DFT results

* KH2PO4 (Fdd2, No. 43): DFT-PBE calculated band gap E_g 5.4 eV; vs measured: KH2PO4 (tetragonal paraelectric, I-42d): band gap = 7.6 eV